First-principles data

As3 Bi3 Ga1 In5 (P3m1, trigonal) by DFT-r2SCAN => volume 32 Å³ per atom
Al7 Au1 Ba2 (P-4m2, tetragonal) by DFT-r2SCAN => volume 23 Å³ per atom
As4 In5 Sb1 (R3m, rhombohedral), external pressure of 0.5 GPa by r2SCAN+D4+SOC => volume 29 Å³ per atom
Cd1 Ge1 S4 Tl2 (I-42m, tetragonal) by DFT (LDA) => volume 23 Å³ per atom
Mo1 Pt4 W1 (P4/mmm, tetragonal), [001] axis strained uniaxially by +1.6% by DFT-HSE06 => volume 15 Å³ per atom
As1 Fe2 Te1 (P63/mmc, hexagonal) by MACE-MPA-0 (machine-learned potential) => volume 16 Å³ per atom
L12 PtPd3, -2% isotropic strain within the (001) plane by EAM (force field) => volume 14 Å³ per atom
Er1 I6 Pu1 (R-3, rhombohedral) by r2SCAN+rVV10 => volume 41 Å³ per atom
Cu1 La3 O2 S3 (Pnma, orthorhombic) by r2SCANh => volume 19 Å³ per atom [experimental value: volume 19.20 Å³/atom (diffraction)]
Pd1 S5 (C2/m, monoclinic) by TM => volume 19 Å³ per atom
Ca1 Cu1 O2 (Cmcm, orthorhombic) by DFT-r2SCAN => volume 12 Å³ per atom
Bi3 Ca3 Y2 (P63/mcm, hexagonal) by r2SCAN+rVV10 => volume 31 Å³ per atom
orthorhombic Bi2S3, non-spin-polarized by r2SCAN+rVV10 => volume 27 Å³ per atom [experimental value: Bi2S3 (Pnma): volume 25.36 Å³/atom (diffraction)]
Cl1 Lu1 O4 Sb2 (P4/mmm, tetragonal) by DFT-r2SCAN => volume 15 Å³ per atom
Bi2 Li1 O6 Pd1 (R3, rhombohedral) by DFT-r2SCAN => volume 13 Å³ per atom
MoRh6Zn (P4/mmm) by DFT-r2SCAN => volume 14 Å³ per atom